Simulation summary

* ordered Mg₀.₂Cd₀.₈S (I4̄): HSEsol calculated minimum direct energy gap 2.48 eV, mass per unit volume 4.37 g/cc, ΔE vs. competing phases 14 meV/atom
* rhombohedral BaBiO₃: HSE06 hybrid DFT calculated minimum direct energy gap 1.82 eV
* CoO(OH) (Pnma), without spin polarization: r²SCAN+U calculated minimum direct energy gap 2.33 eV
* Li₃Nd₂LuSe₂S₄ (P3̄m1): HSE06 hybrid DFT (remark: 4f levels left out) calculated minimum direct energy gap 3.23 eV, calculated band gap with SOC 2.06 eV
* Ge2TeI2 (R-3m): HSE06 hybrid DFT calculated minimum direct energy gap 1.64 eV
* Fe(HF2)F2 (Cc): r²SCAN+U calculated minimum direct energy gap 4.06 eV
* MgZnTaN₃ (C2/m): HSE06 hybrid DFT calculated minimum direct energy gap 2.34 eV, mass per unit volume 8.31 g/cc, ΔE vs. competing phases 82 meV/atom
* Na₄PdS₃ (Immm): HSE06 hybrid DFT calculated minimum direct energy gap 2.14 eV
* Ra2AgO3 (P-1): r2SCAN meta-GGA calculated minimum direct energy gap 0.81 eV
* NiRe₂O₈ (P3̄m1): HSE06 hybrid DFT calculated minimum direct energy gap 4.96 eV
* NaTaO₂ (R3m): HSE06 hybrid DFT calculated minimum direct energy gap 2.78 eV
* Cs2PdI3Cl3 (R3m): HSE06 hybrid DFT calculated minimum direct energy gap 1.20 eV
* NaBaBi (P6̄2m): HSEsol calculated minimum direct energy gap 0.89 eV, calculated band gap with SOC 0.45 eV, mass per unit volume 5.70 g/cc, ΔE vs. competing phases -80 meV/atom
* MnHfF₈ (C2/c): HSE06 hybrid DFT calculated minimum direct energy gap 4.71 eV
* CoHfF₆ (R3̄): r²SCAN+U calculated minimum direct energy gap 4.10 eV
* MgIn₂Se₄ (R3̄m): HSE06 hybrid DFT calculated minimum direct energy gap 1.37 eV, mass per unit volume 4.68 g/cc, ΔE vs. competing phases -17 meV/atom
* alpha-Li₃BN₂: HSE06 hybrid DFT calculated minimum direct energy gap 5.24 eV
* CsSeCN (P4mm): HSE06 hybrid DFT calculated minimum direct energy gap 4.20 eV
* brannerite-type ZnV₂O₆ (C2/m): HSE06 hybrid DFT calculated minimum direct energy gap 3.72 eV; vs expt.: smallest direct gap = 2.6 eV (powder, diffuse reflectance)
* cubic perovskite AgNiF₃: HSE06+D3 calculated minimum direct energy gap 3.70 eV, mass per unit volume 6.04 g/cc
* Sn₂OF₂ (C2/m): HSE06 hybrid DFT calculated minimum direct energy gap 3.43 eV
* ZrGeO₄ (P2/c): r2SCAN meta-GGA calculated minimum direct energy gap 4.50 eV
* MgZnTe2 (I-42d): HSE06 hybrid DFT calculated minimum direct energy gap 2.79 eV
* LiH (Fm-3m): HSE06 hybrid DFT calculated minimum direct energy gap 3.96 eV